Measurements on GdCrO4 (I41/amd) find a volume of 13.66 Å³/atom (diffraction). GdCrO4 [I4122] was studied in r2SCAN+U, where its volume equals 13.6 A^3/atom.
Zr5Co4Zn [P4/mmm] was studied in DFT-r2SCAN, where its Vzz at the Zn nucleus equals 0.17 ×10²¹ V/m², its zinc electric field gradient (EFG) asymmetry parameter equals 0.00, its abs(CQ) for Zn equals 0.513 MHz and its highest nuclear quadrupole resonance frequency of zinc equals 0.154 MHz.
Within DFT-r2SCAN, LaPdAl3 [I-4m2] is found to have an average net Bader charge per La atom of 1.44 e, an average net Bader charge per Pd atom of -1.88 e and an average net Bader charge per Al atom of 0.15 e.
Ga on As's site next to Sn on Ga's site in zinc-blende GaAs [F-43m] was studied in DFT-r2SCAN (remark: Ga_As–Sn_Ga(0) can rearrange into a lower defect; Ga_As–Sn_Ga(-1) can rearrange into a lower defect), where its acceptor ionization energy (−/0) equals 0.23 eV.
a (10-10)-oriented Mg2PtSi surface [P63/mmc] (terminated by a half layer of Si, with Mg2Pt beneath) was studied in DFT-r2SCAN, where its surface energy γ equals 1.15 J/m².
Within DFT-PBEsol, Ti3NbAl8 [Cm] is found to have an E_f of -0.42 eV atom⁻¹.
An arsenic vacancy in BaAs2O6 [C2/c] (site 4e at 0 0.69 0.25) was studied in r2SCAN with HSE06 band edges, where its unpaired-electron count n_unp at a net charge of +1 equals 0.00, its unpaired-electron count n_unp at a net charge of 0 equals 1, its unpaired-electron count n_unp at a net charge of -1 equals 2, its unpaired-electron count n_unp at a net charge of -2 equals 1, its unpaired-electron count n_unp at a net charge of -3 equals 0.00 and its unpaired-electron count n_unp at a net charge of -4 equals 1.
Within r2SCAN+rVV10, (H3O)(HF)3F [P-1] is found to have an E(VB) − E(VB−1) of 0.05 eV.
AgSb2Te3 [Immm] was studied in r2SCAN+rVV10, where its Fermi-level DOS projected onto Ag 4d orbitals (per eV per Ag atom) equals 0.026, its Fermi-level DOS projected onto Sb 5s orbitals (per eV per Sb atom) equals 0.026, its Fermi-level DOS projected onto Sb 5p orbitals (per eV per Sb atom) equals 0.69, its Fermi-level DOS projected onto Te 5s orbitals (per eV per Te atom) equals 0.041 and its Fermi-level DOS projected onto Te 5p orbitals (per eV per Te atom) equals 0.21.
Within r2SCAN+U+rVV10, NiSO4 [P21/m] (at 300 K) is found to have a κL along a of 10 W/(m K), a κ_lat (b axis) of 6.0 W/(m K) and a κph ∥ c of 2.2 W/(m K).
Within r2SCAN with HSE06 band edges, a tin-for-indium substitution in Cu2ZnIn2S5 [Cm] (site 2a at 0.6 0 0.6) is found to have an ε(0/+) − Ev of 1.08 eV and a donor ionization energy (0/+) of 0.07 eV.
Within r2SCAN + SOC, HfGa2 [I41/amd] (remark: The undoped crystal's own electrons and holes change the coefficient by 10 μV/K or more up to 10²¹ per cm³ at 300 K, up to 10²¹ at 600 K and up to 10²¹ at 900 K, and the second set's often at heavier doping and lower temperature too. Those values hang on the overlap, and on giving electrons and holes the same relaxation time. HSE06 gives these bands no gap) is found to have a thermopower S (undoped, T = 900 K) of 12 μV/K.
Pt2NbGe [Pmma] was studied in DFT-r2SCAN, where its 5d orbital population per Pt atom (occupied states) equals 8.9, its mean energy of the filled platinum 5d states measured from the Fermi level equals -3.98 eV, its 4d orbital population per Nb atom (occupied states) equals 4.2, its mean energy of the filled niobium 4d states measured from the Fermi level equals -3.12 eV, its 4s orbital population per Ge atom (occupied states) equals 1.4 and its mean energy of the filled germanium 4s states measured from the Fermi level equals -9.10 eV.
A zirconium-for-niobium substitution in a-Nb2O5 was studied in DFT-HSE06 (remark: this method failed its lab check; a learned potential made the glass), where its CTL standard deviation across sites, (0/-1), relative to E_VBM equals 0.18 eV.
Pd4CuGa [Cmmm] was studied in DFT-r2SCAN, where its Vzz at the Cu nucleus equals -1.88 ×10²¹ V/m², its copper electric field gradient (EFG) asymmetry parameter equals 0.20, its abs(CQ) for Cu equals 9.98 MHz, its highest nuclear quadrupole resonance frequency of copper equals 5.02 MHz, its Vzz at the Ga nucleus equals -1.24 ×10²¹ V/m² and its gallium electric field gradient (EFG) asymmetry parameter equals 0.07.
The 119Sn Mössbauer parameters of Ba6Sn2OS [Fm-3m] was studied in r2SCAN+rVV10, where its δIS (Sn, rel. to CaSnO3 or SnO2) equals 1.90 mm/s and its Sn quadrupole splitting equals 0.00 mm/s.
SrCaLa2Ru [P4/mmm] was studied in DFT-r2SCAN, where its shortest La–Ru distance equals 2.75 angstrom, its shortest Ca–Ru distance equals 3.04 angstrom and its shortest Sr–Ca distance equals 3.88 angstrom.
MnCoGe [P4/nmm] was studied in DFT-r2SCAN, where its mean Mn Bader volume equals 12.3 Å^3, its mean Co Bader volume equals 11.6 Å^3 and its mean Ge Bader volume equals 17.3 Å^3.
Within DFT-HSE06, an arsenic-on-aluminum antisite in In7AlAs8 [F-43m] (remark: further charges may be stable) is found to have an ε(+/2+) − Ev of 0.23 eV, an Ec − ε(+/2+) of 0.47 eV, an ε(0/+) − Ev of 0.52 eV and a donor ionization energy (0/+) of 0.17 eV.
FrFeTe2 [Immm] was studied in r2SCAN+rVV10, where its average net Bader charge per Fr atom equals 0.79 e, its average net Bader charge per Fe atom equals 0.71 e and its average net Bader charge per Te atom equals -0.75 e.
BaNiO3(11-20) deposited on CdTe(110) was studied in r2SCAN+rVV10 with HSE06 band edges, where its hole barrier from BaNiO3 into CdTe equals -1.35 eV and its electron barrier from CdTe into BaNiO3 equals 0.551 eV.
ScAlO3 perovskite was studied in DFT-r2SCAN, where its average static dielectric constant equals 17.7, its average polar phonon energy equals 86 meV and its average phonon energy ⟨ħω⟩ equals 55 meV.
Th2Se5 [Pbcn] was studied in DFT-r2SCAN, where its a-axis hole effective mass equals 0.14 mₑ, its effective mass of holes in the c direction equals 0.15 mₑ and its hole mass along the b-axis equals 6.8 mₑ.
Within r2SCAN+rVV10, Ta6O13(TeO3)2 [P63/m] is found to have a Vzz at the Ta nucleus of 29.2 ×10²¹ V/m², a tantalum electric field gradient (EFG) asymmetry parameter of 0.62, an abs(CQ) for Ta of 2241 MHz, a highest nuclear quadrupole resonance frequency of tantalum of 460 MHz, a Vzz at the Te nucleus of -47.9 ×10²¹ V/m² and a tellurium electric field gradient (EFG) asymmetry parameter of 0.00.